{"formula": "U2AlCo2 (U3Si2 type, P4/mbm, 10 atoms per cell)", "source": "experimental", "cell volume [Å³]": 174}
{"formula": "La2I5 (P21/m, Z = 2, 293 K, diffraction)", "source": "experimental", "cell volume [Å³]": 553.3}
{"formula": "Mn5Si3 (P63/mcm, Z = 2)", "source": "experimental", "cell volume [Å³]": 199.1}
{"formula": "C10H8N2O2S (P-1, Z = 2, 100 K, diffraction)", "source": "experimental", "cell volume [Å³]": 485.3}
{"formula": "Ba (bcc, Im-3m, 2 atoms per cell, 298 K, average of several determinations, X-ray diffraction)", "source": "experimental", "cell volume [Å³]": 126.7}
{"formula": "K2CoCl4 (P21/c, 28 atoms per cell, diffraction)", "source": "experimental", "cell volume [Å³]": 793.9}
{"formula": "H10C4SO2F4 (Pbcm, Z = 4, 128 K, diffraction)", "source": "experimental", "cell volume [Å³]": 825.1}
{"formula": "Na3Fe(SO4)3 (hexagonal, R-3, hexagonal axes, 114 atoms per cell)", "source": "experimental", "cell volume [Å³]": 1407}
{"formula": "LiAuI4 (P21/c, 12 atoms per cell, diffraction)", "source": "experimental", "cell volume [Å³]": 397.1}
{"formula": "CsPPbS4 (Pnma, 28 atoms per cell, 293 K, diffraction)", "source": "experimental", "cell volume [Å³]": 786.4}
{"formula": "ZnFe2O4 (Fd-3m, Z = 8, diffraction)", "source": "experimental", "cell volume [Å³]": 596.1}
{"formula": "VC (Fm-3m, 8 atoms per cell, neutron powder diffraction)", "source": "experimental", "cell volume [Å³]": 72.15}